First-principles data

rhombohedral potassium niobium oxide (space group R3m, rhombohedral) ((11-20)-plane biaxial strain: +2%, cell clamped out of plane) was studied in HSE12s, where its computed band-gap energy equals 4.08 eV.
Within HSE06, Cu2SiSe2S (space group Cmc21) is found to have a computed band-gap energy of 1.98 eV.
Within HSE06, C20H19Br (space group Pc) is found to have a computed band-gap energy of 3.83 eV.
CoCr2SnO6 (space group R3, rhombohedral) was studied in PBEsol+DMFT, where its computed band-gap energy equals 2.78 eV.
Cu3NbTe3S (space group R3m, rhombohedral) was studied in HSE06, where its computed band-gap energy equals 1.44 eV.
AlRu7 (space group Fm-3m) was studied in SOGGA, where its computed band-gap energy equals 0.00 eV.
Cu2In2Se2TeS (space group P1, triclinic) was studied in r²SCAN, where its computed band-gap energy equals 0.22 eV.
C6H8Cl2O4Pb2 (space group P21/c, monoclinic) was studied in HSE06, where its computed band-gap energy equals 4.95 eV.
Li31Zr16N31 (space group P3m1, trigonal) was studied in HSE06, where its computed band-gap energy equals 1.53 eV.
Within HSE06, Ca2MoO5 (space group C2) (at 3 GPa) is found to have a computed band-gap energy of 4.54 eV.
Within r²SCAN, V6Sn2O (space group P-3m1, trigonal) is found to have a computed band-gap energy of 0.00 eV.
Within HSE06, ScAlN2 (space group I41/amd) (-3% biaxial strain in the (110) plane) is found to have a computed band-gap energy of 1.83 eV.
NaSrP (space group P-62m) was studied in HSE06, where its computed band-gap energy equals 2.04 eV.
Within HSE06, Hf3Zr3MnInBi (space group P-6, hexagonal) ((1+1) SL) is found to have a computed band-gap energy of 0.00 eV.
Cu3AgMo2Te8 (space group F222, orthorhombic) was studied in rev-vdW-DF2 (remark: doubtful: the gap is so narrow that the bands may be crossed or inverted), where its computed band-gap energy equals 0.05 eV.
alpha-germanium(IV) nitride (under uniaxial strain of +1.2% in the [11-20] direction) was studied in r²SCAN, where its computed band-gap energy equals 2.67 eV.
Within evGW0, orthorhombic SiSe2 (space group Ibam) is found to have a computed band-gap energy of 3.39 eV. In the lab, SiSe2 (phase not stated) shows a band gap of 2.4 eV.
Si (silicon) (space group Cmcm, orthorhombic) was studied in HSE06, where its computed band-gap energy equals 1.85 eV. Experiment gives Si (Fd-3m) a band gap of 1.1 eV (bulk).
Within HSE06, the (001) face of MoSi2 (molybdenum disilicide) (space group Pnma, orthorhombic) (thickness t = 16.7 Å) is found to have a computed band-gap energy of 0.00 eV.
Within r²SCAN50, Cu2CdTiS4 (space group I-42m, tetragonal) (under uniaxial strain of -1.5% in the [100] direction) is found to have a computed band-gap energy of 4.59 eV.
Rb2AuSbS4 (space group Pbcm, orthorhombic) was studied in HSE06, where its computed band-gap energy equals 2.41 eV.
KInGe4Se6S4 (space group C2, monoclinic) was studied in HSE06, where its computed band-gap energy equals 3.00 eV.
Fe2P2O7 (space group C2/m) was studied in r²SCANh (remark: doubtful: the run may have ended in a false, metastable or unconverged electronic or spin state), where its computed band-gap energy equals 0.91 eV.
Within r²SCAN+rVV10, NiScSe (space group P21/m, monoclinic) is found to have a computed band-gap energy of 0.00 eV.
CuHf2O5 (space group Pnma, orthorhombic) was studied in r²SCAN, where its computed band-gap energy equals 1.45 eV.
Co5AlSi2 (space group Immm, orthorhombic) was studied in PBEsol, where its computed band-gap energy equals 0.00 eV.
Sr3Pd2O5 (space group Immm, orthorhombic) was studied in HSE06, where its computed band-gap energy equals 1.47 eV.
Within r²SCAN+U, CsCuRu2O8 (space group R-3, rhombohedral) is found to have a computed band-gap energy of 0.00 eV.
MoRh (space group P4/mmm) (-0.8% biaxial strain in the (001) plane) was studied in HSE06, where its computed band-gap energy equals 0.00 eV. Experiment gives unstrained MoRh (phase not stated) a band gap of 0 eV (a metal, no gap).
PbAlO(BO3) (space group Pnma, orthorhombic) was studied in r²SCAN, corrected for spin-orbit coupling, where its computed band-gap energy equals 3.24 eV.
GdNbO4 (gadolinium niobate) (space group P2/c, monoclinic) was studied in TASK, where its computed band-gap energy equals 4.26 eV. Measurements on GdNbO4 (monoclinic fergusonite, C2/c) find a band gap of 4.93 eV (powder, UV-vis diffuse reflectance).
Within HSE06, SrEuTcH6 (space group F-43m) is found to have a computed band-gap energy of 1.18 eV.